crystal & symmetry & system & method & result & measured \\
\hline
Rb2H & R-3m & - & r2SCAN+rVV10, for the best-conducting or the mean polarisation & interband onset energy (interband ε₂ = 1, best-conducting or average polarisation) 1.46 eV; lowest plasmon energy for the most conductive or the average polarisation 2.11 eV & - \\
indium(II) telluride (InTe) & R3m & 2D slab, 3-layer & PBE+D3(BJ) & energy of cleavage 0.32 J m⁻² & - \\
ZrMn$_2$Si$_2$ & I4/mmm & - & r2SCAN meta-GGA & total magnetic moment per atom 0.89 μ_B/atom & - \\
tellurium(VI) oxide (TeO$_3$) & R-3 & - & r2SCAN+rVV10 & shear elastic modulus 24.6 GPa; Young's modulus E 64.5 GPa & - \\
thallium monochloride (TlCl) & Fm-3m & - & r2SCAN meta-GGA & atomic volume 33.2 Å3/atom & TlCl (Pm-3m): volume 29.68 Å³/atom (diffraction) \\
AcAlI & P-3m1 & - & r2SCAN+rVV10 & calculated density 5.84 g cm⁻³; E$_{hull}$ (compound itself excluded from the hull) -11 meV atom⁻¹; cohesive energy 4.11 eV atom⁻¹; N(E$_F$) 0.32 per eV per atom & - \\
SnSb$_2$Br$_2$ & R-3m & - & rev-vdW-DF2 & total magnetic moment per atom 0.00 μ_B/atom & - \\
LaSmSb & I4/mmm & - & r2SCAN+U & valence energy difference E(3+) − E(2+) 0.02 eV per ion; divalent-to-trivalent volume collapse 10.9 % & - \\
BaSrBiSb$_2$ & Imm2 & - & isotropic Eliashberg theory in PBEsol & superconducting T$_c$ within the isotropic approximation to Eliashberg theory 5.1 K & - \\
La2Se2S & P-3m1 & - & r2SCAN meta-GGA & calculated density 5.376 g cm⁻³; mean nearest-neighbor separation 2.974 Å; a 4.822 Å; c lattice constant 7.177 Å; Se-site bond length averaged over the 4 nearest neighbours 2.952 Å & - \\
Ba2BiSb2 & Immm & (011) surface & GGA-PBE & work function Φ 3.24 eV & - \\
LiFeSiO$_4$ & I-4 & transition: Néel & r2SCAN+rVV10 fit to orders, mean field & mean-field Néel temperature T_N from energy mapping 8 K & - \\